DFT results

ScIn3S6 [P21/m] by r2SCAN → nearest neighbours (In–S) 2.52 Å, nearest neighbours (Sc–S) 2.60 Å
hexagonal AgTmGe [No. 189] by r2SCAN → permittivity at 633 nm (ε1) 7.8, permittivity at 633 nm (ε2) 19
monoclinic AlIn3La3 [No. 12] by r2SCAN → elastic constant (C44) 52.4 GPa, elastic constant (C55) 19.0 GPa, elastic constant (C66) 28.5 GPa, elastic constant (C15) 0.4 GPa, elastic constant (C25) 2.8 GPa, elastic constant (C35) 3.4 GPa
monoclinic AsIO5 [No. 9] by r2SCAN → energy above hull 49 meV/atom, cohesive energy 3.28 eV/atom, density 4.40 g/cm³, formation energy with spin-orbit coupling -0.656 eV/atom
tetragonal MgTe (magnesium telluride) [No. 129] by r2SCAN+rVV10 → nearest neighbours (Mg–Te) 2.83 Å
monoclinic Sr4GeTeI2 [No. 10] by PET-OMAD-S (machine-learned potential) → shear modulus (Hill average) 12.41 GPa, Young's modulus (Hill average) 31.41 GPa, Poisson's ratio (Hill average) 0.266, longitudinal speed of sound in a polycrystal 2.940 km/s, transverse speed of sound in a polycrystal 1.661 km/s, elastic Debye temperature 164.9 K
tetragonal Pb6BAs5O20 [No. 81] by r2SCAN → r2SCAN gap without the coupling 3.66 eV
rhombohedral IrRu3La2 [No. 166] by r2SCAN → field gradient Vzz (La) -1.96 ×10²¹ V/m², field gradient's asymmetry (La) 0.00, quadrupole coupling size (La) 9.76 MHz, highest NQR line (La) 2.09 MHz, field gradient Vzz (Ru) -7.14 ×10²¹ V/m²
stannite-type CdCu2SiTe4, copper vacancy (V_Cu), under the most favorable growth conditions for the defect by r2SCAN+rVV10 with HSE06 band edges → formation energy with Fermi level in mid gap -0.13 eV
BN(0001) (P6_3/mmc)/Mg3Sb2(10-11) (P-3m1) interface by r2SCAN+rVV10 with HSE06 band edges → valence offset (film less substrate) -3.63 eV, conduction offset (film less substrate) 1.37 eV
OsSbSe [P21/c] by r2SCAN → formation energy -0.24 eV per atom
tetragonal TiNdNaO4 [No. 129], oxygen vacancy (V_O), on the 2c site with fractional coordinates (0.25, 0.25, 0.91) by r2SCAN with HSE06 band edges (remark: The perfect crystal gains by a distortion that a defect or a carrier set off in another calculation, so it is probably unstable at 0 K, and these numbers are for the undistorted form) → zero phonon line (hole capture at charge +1) 3.55 eV, relaxation energy (hole capture at charge +1) 1.43 eV, mean phonon energy (hole capture at charge +1) 48 meV, lower bound on the Huang Rhys factor (hole capture at charge +1) 29.7, classical barrier to nonradiative capture (hole capture at charge +1) 0.78 eV, emission peak if radiative (hole capture at charge +1) 2.12 eV
MgCuAl2 [Cmcm] by r2SCAN (remark: without LO-TO splitting) → highest zone-center phonon 331 cm⁻¹
orthorhombic ZnNi5Sc6 [No. 65] by r2SCAN → reflectance (450 nm) 39 %, reflectance (550 nm) 33 %, reflectance (633 nm) 35 %, reflectance (650 nm) 37 %
rhombohedral GaNi2SbO6 [No. 146], (11-20) facet, top layer O, then O and O and, on the other side, top layer O, then O, O and Ni2GaSb by r2SCAN+U → mean surface energy 1.80 J/m², filled surface states above valence top 1.12 eV, empty surface states below conduction bottom 0.31 eV, mean tensile surface stress averaged over directions 1.2 N/m
hexagonal Hf2N2Se [No. 194], ε_biax = +1.5% in the (0001) plane by r2SCAN → lowest optical phonon at the zone centre (negative if imaginary) 50.98 cm⁻¹
orthorhombic Ru6ZrYB4 [No. 47] by r2SCAN → nearest neighbours (Ru–B) 2.16 Å, nearest neighbours (Y–Y) 3.00 Å, nearest neighbours (Zr–Zr) 3.00 Å
tetragonal Rh2NiMn [No. 123] by r2SCAN → mean Bader charge (Mn) 0.87 e, mean Bader charge (Ni) 0.02 e, mean Bader charge (Rh) -0.45 e
monoclinic AuPdMn [No. 8] by r2SCAN → states at Fermi level with spin-orbit coupling 0.31 per eV per atom
triclinic CH2As4 [No. 1] by rev-vdW-DF2 → volume 19.1 Å³ per atom
rhombohedral AlAuS2 [No. 166] by MACE-MPA-0+D3(BJ) (machine-learned potential) → lowest optical phonon at the zone centre (negative if imaginary) 85.47 cm⁻¹
tetragonal ZrCu2Bi2O4S2 [No. 139] by r2SCAN → bulk over shear modulus 2.26, longitudinal sound speed 4.94 km/s, transverse sound speed 2.60 km/s, mean sound speed 2.91 km/s, Debye temperature 355 K, minimum lattice thermal conductivity 0.95 W/(m K)
cubic CdCo3N [No. 221] by BEEF-vdW → lowest optical phonon at the zone centre (negative if imaginary) 142.4 cm⁻¹
triclinic HfFeRbTe3 [No. 2] by r2SCAN+rVV10 → magnetic moment 0.00 μB per atom
Ca2Pd2In [Immm] by r2SCAN → volume 23.1 Å³ per atom
HgCrF6 [R-3] by MACE-MPA-0 (machine-learned potential) → volume 15.3 Å³ per atom; vs experiment: volume 13.54 Å³/atom (diffraction)
Yb(H2PO2)3 [C2/m] by r2SCAN+rVV10 → exfoliation energy 20.1 meV/Å², exfoliation energy 42 meV/atom, layer ionisation energy 5.96 eV
Rb2CsKAg4Se4 [C2/m] by HSE06 → volume 30.6 Å³ per atom
trigonal Al2CuRu3 [No. 164], (10-10) facet, film thickness 3.6 Å by r2SCAN+D3(BJ)-ATM (remark: doubtful: it includes the strain energy of another functional's geometry) → surface energy 2.78 J/m²
W2Co2NiRh [C2], -1.6% biaxial strain in the (001) plane by PET-OMAD-S (machine-learned potential) → energy relative to the unstrained cell 10.91 meV/atom, mean in-plane stress, positive in tension -9.000 GPa
rhombohedral ZnHgSSe [No. 160] by PBEsol → lowest optical phonon at the zone centre (negative if imaginary) 35.73 cm⁻¹, mean lattice thermal conductivity at 300 K 2.983 W/(m K), lattice thermal conductivity across the c axis at 300 K 3.405 W/(m K), lattice thermal conductivity along the c axis at 300 K 2.138 W/(m K), mean lattice thermal conductivity at 300 K with a single isotope of each element 3.019 W/(m K)
tetragonal Y2As [No. 129] by SCAN → theoretical band gap 0.00 eV